Computed values

Q: What does PBEsol give for palladium ditelluride (space group #164)?
A: The DOS near EF (about ±0.4 eV) is 0.475 states/eV per atom.

Q: What does PBEsol give for Au2SnBi (space group #8) (remark: doubtful)?
A: The DOS near EF (about ±0.4 eV) is 0.381 states/eV per atom.

Task: estimate the HSE06 result for a Mn-on-vanadium substitution (site 2 of 7) in V15Co (space group #65) (x_Mn = 6.67%).
Answer: DOS near EF (about ±0.4 eV) 0.852 states/eV per atom

Q: What does TM give for the neutral Si vacancy (site 1 of 2) in MgRh2Zn3Si2 (space group #156) (32-atom supercell)?
A: The DOS near EF (about ±0.4 eV) is 0.300 states/eV per atom.

Q: What does rev-vdW-DF2 give for a Ga-on-Ge substitution in Hf2Ge (space group #140) (1 out of 8)?
A: The DOS near EF (about ±0.4 eV) is 0.509 states/eV per atom.

Q: What does HISS give for dimolybdenum carbide (space group #162)?
A: The DOS near EF (about ±0.4 eV) is 0.469 states/eV per atom.

Task: estimate the r2SCAN+SOC result for a Hg-on-In substitution in LaZnIn (space group #186) (1 out of 8).
Answer: DOS near EF (about ±0.4 eV) 0.464 states/eV per atom

Q: What does LDA give for a neutral interstitial H atom in Zr7In (space group #225) (32-atom supercell)?
A: The DOS near EF (about ±0.4 eV) is 1.381 states/eV per atom.

Q: What does SG4 give for Ni2CuAgSn2 (space group #38)?
A: The DOS near EF (about ±0.4 eV) is 0.515 states/eV per atom.

Task: estimate the HISS result for Sr2AgGa3 (space group Fmmm).
Answer: DOS near EF (about ±0.4 eV) 0.447 states/eV per atom

Q: What does AM05 give for VNbO4 (space group #11) ([001], [100] shear strain component = +6.75%)?
A: The DOS near EF (about ±0.4 eV) is 0.354 states/eV per atom, the electron spin polarization in an energy window around EF is 66.82 % and the largest local magnetic moment (spin contribution) is 1.516 Bohr magnetons.

Task: estimate the PBEsol result for Zn substituting for Si in Y5Si3 (space group P63/mcm) (1 in 12).
Answer: DOS near EF (about ±0.4 eV) 0.759 states/eV per atom

Task: estimate the r2SCAN+SOC result for Hf4C2SbAs (space group #187).
Answer: DOS near EF (about ±0.4 eV) 0.417 states/eV per atom

Q: What does WC give for SrTaP2O8 (space group C2/m) (+2% biaxial strain in the (001) plane)?
A: The DOS near EF (about ±0.4 eV) is 0.385 states/eV per atom.

Task: estimate the HISS result for CrAu4 (space group C2/m).
Answer: DOS near EF (about ±0.4 eV) 0.230 states/eV per atom and largest local magnetic moment (spin contribution) 4.219 Bohr magnetons
In the lab, CrAu4 (Au4X structure, I4/m) shows an ordered moment of 3.2 μB (for Cr, literature magnetic measurement).

Task: estimate the optPBE-vdW result for Cu2ZnTiS2Se2 (space group Ama2).
Answer: DOS near EF (about ±0.4 eV) 0.471 states/eV per atom, electron spin polarization in an energy window around EF 21.95 % and largest local magnetic moment (spin contribution) 0.283 Bohr magnetons

Q: What does PBEsol give for NaAuF2 (space group #11)?
A: The DOS near EF (about ±0.4 eV) is 0.289 states/eV per atom and the highest Gamma-point phonon wavenumber of the calculated cell is 344.1 cm-1.

Q: What does N12 give for IrGe4 (space group #152)?
A: The DOS near EF (about ±0.4 eV) is 0.248 states/eV per atom.

Q: What does v2-sregTM give for NbMoCu2Al4 (space group #5)?
A: The DOS near EF (about ±0.4 eV) is 0.609 states/eV per atom.

Task: estimate the r2SCAN result for UCo6Ge6 (space group #191) (+2.4% strain applied along the [11-20] axis).
Answer: DOS near EF (about ±0.4 eV) 0.820 states/eV per atom, electron spin polarization in an energy window around EF -12.30 % and largest local magnetic moment (spin contribution) 1.737 Bohr magnetons

Q: What does WC give for Ni2SnSb (space group #59)?
A: The DOS near EF (about ±0.4 eV) is 0.509 states/eV per atom.

Q: What does r2SCAN give for BaLaTe2 (space group #160)?
A: The DOS near EF (about ±0.4 eV) is 0.525 states/eV per atom.

Q: What does PBEsol give for NbMo3 (space group #71)?
A: The DOS near EF (about ±0.4 eV) is 0.549 states/eV per atom.

Task: estimate the SCAN+rVV10 result for a Cd-on-Sb substitution in Ti10Al3Sb3 (space group #189) (1 out of 6).
Answer: DOS near EF (about ±0.4 eV) 0.821 states/eV per atom